Simulation summary

NpHCl₅ (space group C2/c) was studied in r2SCAN+rVV10, where its magnetization M equals 0.4 μ_B/atom.

Measurements on GdNiO3 (Pnma) find a saturation moment per atom of 1.5 μB (powder, in a saturating field, 2 K, magnetization to 14 T). Within r2SCAN+U, orthorhombic gadolinium nickelate is found to have a magnetization M of 1.6 μ_B/atom.

Sr3Ti2VO9 (space group C2/m) was studied in r2SCAN+U, where its magnetization M equals 0.0 μ_B/atom.

Sc₃N (space group R-3m) was studied in r²SCAN, where its magnetization M equals 0.0 μ_B/atom.

Within r²SCAN, dicobalt germanide (Co₂Ge) (space group I4/mmm) is found to have a magnetization M of 1.0 μ_B/atom.

Within r²SCAN, K2HgF6 (space group P-3m1) is found to have a magnetization M of 0.0 μ_B/atom.

Within r²SCAN, ScRh₂Sn (space group Fm-3m) is found to have a magnetization M of 0.2 μ_B/atom.

Within r²SCAN, Ca₁₆Si₁₇N₃₄ (space group F-43m) is found to have a magnetization M of 0.0 μ_B/atom.

Within PBEsol+SOC, MnZnSi (space group I4/mmm) (remark: doubtful) is found to have a magnetization M of 0.1 μ_B/atom.

NiBSb₂ (space group P2₁/c) was studied in r2SCAN+rVV10, where its magnetization M equals 0.0 μ_B/atom.

Ba10Y5Cu15O34 (space group P-1) was studied in r²SCAN, where its magnetization M equals 0.0 μ_B/atom.

La₈SiAs₅ (space group I-4) was studied in r2SCAN+rVV10, where its magnetization M equals 0.0 μ_B/atom.

Within PBEsol, SrMn2F6 (space group P-31m) is found to have a magnetization M of 1.1 μ_B/atom.

InZr₃N₂ (space group P-6m2) was studied in r²SCAN, where its magnetization M equals 0.0 μ_B/atom.

MnAuAl (space group P6₃/mmc) was studied in r²SCAN, where its magnetization M equals 0.0 μ_B/atom.

Sc₂WAl₃ (space group Cmcm) was studied in r²SCAN (remark: the magnetic order is undecided), where its magnetization M equals 0.1 μ_B/atom.